Formula & Symmetry & Case & Method & Remark & Average volume per atom [Å³/atom] & observed \\
\hline
Li2MnCr2Ti2(PO4)6 & P-1 & - & r2SCAN+U & - & 11.9 & - \\
InGa2N3 & P3m1 & +2.4% biaxial strain in the (0001) plane & SevenNet-l3i5 (machine-learned potential) & - & 13.6 & - \\
Se & P42/mnm & - & r2SCAN+rVV10 & doubtful: the k-mesh, or the interpolation on it, may be too coarse & 26.7 & Se (P21/c): volume 30.28 Å³/atom (diffraction) \\
Cs2NbCl4I2 & I4/mmm & - & r2SCAN+SOC & - & 35.9 & - \\